Crystal	Symmetry	System	Theory	Remark	Result	observed
AgAuO2	P21/c	-	HSE06 with spin–orbit coupling	-	900 K conductivity-to-relaxation-time ratio (undoped) 0.00011 ×10¹⁸ per Ω m s	-
ScCu4Ga3O8	P2/m, #10	neutral oxygen vacancy (VO) (site 2 of 4), pure-element reservoirs, 32-atom supercell	BLYP	doubtful: it includes the strain energy of another functional's geometry	defect formation energy 4.2 eV	-
Tb3CuSnS7	P6_3, #173	magnesium substituting for copper (MgCu), in the growth environment that most promotes this defect	r²SCAN with HSE06 band edges	further charges may be stable	defect formation energy of the +1 charge state for EF at the valence band edge -0.24 eV; defect formation energy of the -1 charge state for EF at the valence band edge 3.94 eV	-
Np2Rh3Ir3	Pmmm	-	DFT-r2SCAN	-	neptunium 6d occupation number per atom 2.9; occupied Np 6d band centre relative to EF -3.55 eV; neptunium 5f occupation number per atom 3.9; occupied Np 5f band centre relative to EF -1.11 eV; rhodium 4d occupation number per atom 8.1; occupied Rh 4d band centre relative to EF -2.76 eV	-
magnesium heptaboride (MgB7)	Amm2, #38	-	DFT-r2SCAN	-	V/N 8 Å3/atom	MgB7 (Imma): volume = 7.95 Å³/atom (293 K, diffraction)
Hf2N2Se	P6_3/mmc, #194	hafnium vacancy (VHf)	DFT-HSE06	-	(3-/4-) CTL above the VBM 0.60 eV; (3-/4-) CTL below the CBM 0.87 eV	-
interface between Ti(0001) and FeB-structured HfSi(210)	-	-	r²SCAN+rVV10	-	equilibrium interfacial distance d0 1.85 angstrom	-
SrYAl3O7	Cmm2	electrons	HSE06 with spin–orbit coupling	-	Seebeck coefficient α for a doping density of 1e+18/cm³ at 600 K -483 uV/K; Seebeck coefficient α for a doping density of 1e+19/cm³ at 600 K -288 uV/K; Seebeck coefficient α for a doping density of 1e+20/cm³ at 600 K -116 uV/K	-
MgNi2Al3	P4/mmm, #123	-	DFT-r2SCAN	-	DOS at the Fermi level 0.35 per eV per atom	-
Hf3Sb on amorphous ZrO2	-	-	DFT-r2SCAN	a learned potential made the glass	work function of the separated electrode 3.51 eV; work of separation W_sep without relaxation 2.82 J/m²	-
FePoBr6	P-1, #2	-	r²SCAN+U+rVV10	-	E_hull 39 meV atom⁻¹; volumetric mass density 4.83 g/cm^3; formation energy with SOC -0.538 eV/atom	-
Cd4OS3	Pmn2_1, #31	neodymium substituting for cadmium (NdCd), Wyckoff site 4b, x = 0.23, y = 0.68, z = 0.0, growth conditions minimizing the defect formation energy	r²SCAN with HSE06 band edges	-	defect formation energy of the +1 charge state for EF at the valence band edge 0.08 eV; defect formation energy of the 0 charge state for EF at the valence band edge 1.83 eV	-
CaPdCu4	P-6m2	-	DFT-r2SCAN	-	computed VBM–CBM gap 0.0 eV	-
Y2HfIr4Ge3	P-4m2, #115	-	DFT-r2SCAN	-	DOS at the Fermi level (SOC included) 0.40 per eV per atom	-
HfP2S6	Fdd2, #43	hole transport	r²SCAN with spin–orbit coupling	-	Seebeck coefficient α for a doping density of 1e+18/cm³ at 300 K 675 uV/K; Seebeck coefficient α for a doping density of 1e+19/cm³ at 300 K 477 uV/K; Seebeck coefficient α for a doping density of 1e+20/cm³ at 300 K 280 uV/K; Seebeck coefficient α for a doping density of 1e+21/cm³ at 300 K 90 uV/K	-
Sr2PtAuIn4	Amm2, #38	-	DFT-r2SCAN	-	spectral reflectance R(λ) at 450 nm 57 %; spectral reflectance R(λ) at 550 nm 54 %; spectral reflectance R(λ) at 633 nm 50 %; spectral reflectance R(λ) at 650 nm 51 %	-